With HSE06 hybrid DFT, we obtain for USCl3 in Imma a calculated E_gap of 2.13 eV.
Calculations on hexagonal calcium gallium phosphide CaGa2P2 in P63/mmc with GW (G0W0 from r2SCAN) yield a calculated E_gap of 1.02 eV.
Calculations on zavaritskite (BiOF) in P4/nmm with HSE06 hybrid DFT yield a calculated E_gap of 4.51 eV. As measured, it has a band gap of 3.4 eV.
With HSE06 hybrid DFT, we obtain for orthorhombic lithium magnesium zirconium oxide Li2MgZrO4 in Imm2 a calculated E_gap of 4.72 eV.
With r2SCAN meta-GGA, we obtain for rhombohedral In2Al5P3Bi4 in R3m (constrained to the In2Al5P3Sb4 lattice) a calculated E_gap of 0.00 eV.
With HSE06 hybrid DFT, we obtain for cubic francium yttrium indium iodide Fr2YInI6 in Fm-3m a calculated E_gap of 2.96 eV.
With r2SCAN meta-GGA, we obtain for GdClF2 in Cmcm a calculated E_gap of 4.05 eV.
With r2SCAN meta-GGA, we obtain for tetragonal intermetallic NbRuPtGa in I-4m2 a calculated E_gap of 0.00 eV.
With GW (G0W0 from r2SCAN), we obtain for trigonal lithium magnesium aluminum fluoride LiMgAlF6 in P321 a calculated E_gap of 13.58 eV.
With HSE06 hybrid DFT, we obtain for tetragonal intermetallic Y3AuZn2 in P4/mmm a calculated E_gap of 0.00 eV.
Calculations on tetragonal barium tin sulfide Ba4SnS5 in I4 with HSE06 hybrid DFT yield a calculated E_gap of 2.53 eV.
With HSE06 hybrid DFT, we obtain for Li2In2GeS6 in Cc (on the r2SCAN structure) a calculated E_gap of 3.14 eV. As measured, Li2In2GeS6 (Cc) has a band gap of 3.45 eV (powder).
Calculations on rhombohedral Sr6YGaB6O18 in R-3 with DD-RSH-CAM with spin-orbit coupling yield a calculated E_gap of 8.59 eV.
Calculations on orthorhombic Cu3PSe4 in Pmn21 with PBE0 yield a calculated E_gap of 1.96 eV. Measurements on it find a band gap of 1.35 eV (optical band gap).